compound  space group  case  functional  remark  result  observed
chalcopyrite MgGeAs$_2$  -  -  the learned potential PET-MAD, at its own relaxed structure and not DFT's  -  volume, as a learned potential alone relaxes it 24.80 Å³ per atom; formation energy, as a learned potential alone relaxes it -0.344 eV per atom; energy above rivals, as a learned potential alone relaxes it 16 meV per atom  -
CsCl-type TlY  -  -  LDA  -  volume 25.0 Å³/atom  volume = 26.39 Å³/atom (diffraction)
SrLuCuTe3  Cmcm  -  PBE  -  density 6.67 g/cm³; energy above competing phases -10 meV/atom; cohesive energy 3.91 eV/atom  -
tetragonal Ti$_2$Nd$_2$O$_7$  #139  -  r2SCAN  -  formation energy -3.43 eV/atom  -
tetragonal VOF  #92  -  r²SCAN+rVV10  -  largest atomic moment 1.51 μB; magnetisation 0.72 T; lead of parallel spins over the best other order 37.2 meV per magnetic atom  -
trigonal Al$_3$Pt$_2$  #164  +3% biaxial strain in the (0001) plane  r2SCAN  doubtful  Drude plasma energy (along c) 4.427 eV  -
orthorhombic Ag$_2$BaTe$_2$  #62  temperature: 600  self-consistent phonons (a learned potential corrected by r²SCAN, on DFT's structure as the potential relaxed it when warm)  -  anharmonicity σ, without zero-point motion, at 600 K by SCPH in a potential corrected to r2SCAN 0.50  -
alpha-CsHF2  I4/mcm  -  r2SCAN  -  calculated smallest direct gap 7.362 eV  -
Ni3Si  Pm-3m  -2.4% uniaxial strain along [110]  PBEsol  -  density 8.270 g/cm³; mean distance to the nearest neighbour 2.389 Å; shortest distance from Si to its first shell of neighbours 2.389 Å; longest distance from Si to its first shell of neighbours 2.452 Å; mean transverse strain 0.657 %  unstrained Ni3Si (Pm-3m): density = 7.857 g/cm³ (X-ray)
NiGa3S6  P1  -  r2SCAN  -  calculated least direct gap 0.52 eV  -
tetragonal TaW$_2$  #139  on the lattice of W2Mo  PET-MAD-S 1.6 (machine-learned potential)  -  lowest optical phonon at the zone centre (negative if imaginary) 152.6 cm⁻¹  -
B2 AlCo  #221  +2.25% biaxial strain in the (111) plane, other dimensions held  PBEsol  -  density of states within about 0.2 eV of the Fermi level 0.462 states/eV per atom; mean Fermi velocity 3.030 10⁵ m/s; Drude plasma energy (mean over directions) 3.975 eV; Drude plasma energy (in the basal plane) 3.962 eV; Drude plasma energy (along c) 4.000 eV; resistivity times mean free path, ρλ (mean over directions) 16.98 10⁻¹⁶ Ω m²  -
rhombohedral RhSr$_2$SbO$_6$  #148  -  r2SCAN  -  volume 12.6 Å³/atom  -
CsZn4P3  R-3m  -  a fit to the RPA's screening (on r²SCAN's bands)  -  inverse range of the screening 1.24 Å⁻¹  -
monoclinic MoTaS$_4$  #6  -  r²SCAN with spin-orbit coupling  -  mean spin splitting at the Fermi level in r2SCAN 126 meV  -
rock-salt LaSe  #225  +1% biaxial strain in the (001) plane  PBEsol  -  density of states within about 0.2 eV of the Fermi level 0.614 states/eV per atom; mean Fermi velocity 6.661 10⁵ m/s; Drude plasma energy (mean over directions) 5.407 eV; Drude plasma energy (in the basal plane) 5.359 eV; Drude plasma energy (along c) 5.502 eV; resistivity times mean free path, ρλ (mean over directions) 11.94 10⁻¹⁶ Ω m²  -
KSnH3  R3m  -  r2SCAN  -  volume 20.8 Å³/atom  -
wurtzite ZnO  P63mc  -  PBE  -  volume 12.4 Å³/atom  volume = 11.90 Å³/atom (293 K, diffraction)
tetragonal Pt$_3$TaMg$_2$  #123  -  r2SCAN  -  magnetic moment 0.00 μB/atom  -
tetragonal MoTiN  #109  on the lattice of TiMoC  PBEsol  doubtful  resistivity at 300 K 150.0 μΩ cm  -
triclinic PbK$_4$O$_3$  #2  -  PBEsol  -  density 3.69 g/cm³  -
cubic Mg$_2$Si  -  +0.5% biaxial strain in the (110) plane  r2SCAN  -  energy relative to the unstrained cell 0.463 meV/atom; mean in-plane stress, positive in tension 0.700 GPa  -
trigonal AlGaInP$_3$  #156  +2.4% uniaxial strain along [0001], other dimensions held  r²SCAN+D3(BJ)  -  electron effective mass 0.14 m_e  -
monoclinic Sn$_2$Ni$_2$Ac  #11  no spin  r2SCAN  -  volume 21.3 Å³/atom  -